Computed values

[DFT-PBE] 3R-AgNiO₂ in No. 166: volume = 12 Å^3/atom [expt.: volume 11.45 Å³/atom (diffraction)]
[r2SCAN+rVV10] Na3Sm2Er3Cl18 in Pm: volume = 23 Å^3/atom
[r2SCAN+rVV10] tetragonal CaMn₂N₂ in No. 139: maximum on-site magnetic moment = 3.06 Bohr magnetons, saturation magnetisation μ_0M_s = 0.00 T, energy change from FM to the most stable non-FM ordering = -439 meV per magnetic atom
[DFT-r2SCAN] triclinic GdBO₃ in No. 2: maximum on-site magnetic moment = 6.86 Bohr magnetons, saturation magnetisation μ_0M_s = 0.00 T, energy change from FM to the most stable non-FM ordering = -1 meV per magnetic atom [expt.: GdBO3 (C2/c): saturation moment per atom 1.32 μB (powder, 2 K, magnetisation saturated in 9 T)]
[PBEsol+DMFT at 600 K, paramagnetic] orthorhombic Na₃Fe₂N₄ in No. 62, double counting: following, kelvin: 600: PM-state E_gap (DMFT) = 0.0 eV, mass enhancement m*/m from DFT+DMFT = 1.4, DMFT Sommerfeld coefficient C_el/T per formula unit = 20.5 mJ/(mol K²), maximum persistent local magnetic moment along one axis in the paramagnetic state (DMFT) = 0.5 Bohr magnetons, largest equal-time local moment ⟨m_z²⟩^(1/2) from dynamical mean-field theory (DMFT) = 1.82 Bohr magnetons
[r2SCAN+U] trigonal Cr₂UO₆ in No. 162: volume = 11 Å^3/atom [expt.: volume 11.07 Å³/atom (diffraction)]
[DFT-HSE06] hexagonal RbZnF₃ in No. 194: computed band gap = 7.1 eV
[DFT-r2SCAN] hexagonal WB₅ in No. 187: B_0 = 289 GPa